Compound & Space group & Method & Result & expt. \\
\hline
Cu3TaS4 (copper tantalum sulfide) & Pmn2_1 & r2SCAN shifted to the HSE06 gap & long-wavelength refractive index 3.09; high-frequency relative permittivity 9.54; refractive index n (λ = 589 nm) 3.97; birefringence in the long-wavelength limit 0.093; optical anisotropy Δn (589 nm) 0.160; lowest photon energy with direct absorption coefficient α_dir ≥ 1 μm⁻¹ 2.12 eV & Cu3TaS4 (P-43m): refractive index 2.19 (film, at 852 nm, optical interference fringes) \\
intermetallic Sc2In3 & P4/m & DFT (r2SCAN) & DOS at the Fermi level 0.66 per eV per atom & - \\